Values from experiment

Pd17Se15 (palladseite, Pm-3m, Z = 2, polycrystal, X-ray diffraction) | measured | unit cell volume 1193 Å³
SbAsF8 (P21/m, Z = 2, diffraction) | measured | unit cell volume 309.6 Å³
Rb3NiF7 (K3SiF7 type, P4/mbm, Z = 2) | measured | unit cell volume 372.8 Å³
SmNiC2 (Amm2, Z = 2) | measured | unit cell volume 102.3 Å³
BaCo10As6 (Pnma, Z = 4, diffraction) | measured | unit cell volume 1007 Å³
LaOCl (PbFCl type, P4/nmm, 6 atoms per cell) | measured | unit cell volume 115.9 Å³
C10H12N (P-1, 46 atoms per cell, 293 K, diffraction) | measured | unit cell volume 433.8 Å³
NdBi2ClO4 (P4/mmm, 8 atoms per cell, diffraction) | measured | unit cell volume 137.3 Å³
K2TiSi6O15 (Cc, Z = 4, diffraction) | measured | unit cell volume 1319 Å³
FeV2O4 (spinel, Fd-3m, 56 atoms per cell) | measured | unit cell volume 601 Å³
Lu4CoB13 (P4/mnc, 36 atoms per cell, diffraction) | measured | unit cell volume 382.1 Å³
Na2KBN2 (I4/mmm, Z = 2, X-ray powder diffraction) | measured | unit cell volume 184.8 Å³